Simulation summary

Compound, Space group, System, Functional, Remark, Calculated band gap [eV], measured
monoclinic C16H12O3, P21, -, hybrid DFT (HSE06), -, 2.48, -
rhombohedral Na2PbSnCl6 (sodium lead tin chloride), R3, -, hybrid DFT (HSE06), -, 4.23, -
rhombohedral Li4CaSb2 (lithium calcium antimonide), R-3m, -, DFT (r2SCAN), -, 1.11, -
hexagonal nitrogen, P63/mmc, uniaxially strained by +3% along [11-20], rev-vdW-DF2, -, 6.87, "N2 (Pa-3): optical gap 8.5 eV (film, 6 K, VUV absorption)"
rhombohedral Ag6MnBr12 (silver manganese bromide), R-3, -, hybrid DFT (HSE06), -, 0.00, -
monoclinic Hf2Nb3TiC6 (hafnium niobium titanium carbide), C2/m, "(100)-oriented surface, thickness t = 4.8 Å", DFT (r2SCAN), -, 0.00, -
SiGe5N8, Cc, -, hybrid DFT (HSE06), -, 4.34, -
orthorhombic HfTaCoNi intermetallic, Amm2, -, PBEsol+DMFT, -, 0.00, -
rhombohedral K2O8PbSe2, R-3m, -, hybrid DFT (HSE06), -, 5.30, -
AgY2ScC, P4/mmm, -, hybrid DFT (HSE06), -, 0.00, -
LuBiPo3, R3m, -, HSE06+D3, without spin-orbit coupling, 0.55, -
orthorhombic Ti2NbMn2 intermetallic, Cmcm, -, DFT (r2SCAN), -, 0.00, -
rhombohedral AsSbSn2, R-3m, -, DFT (PBEsol), -, 0.00, -
monoclinic Pb4S3Te, C2/m, -, DFT (r2SCAN), -, 0.82, -
aurivilliusite (Hg2IO), -, -, hybrid DFT (HSE06), -, 1.60, -
orthorhombic Lu2SSe2, Imm2, -, hybrid DFT (HSE06), -, 2.38, -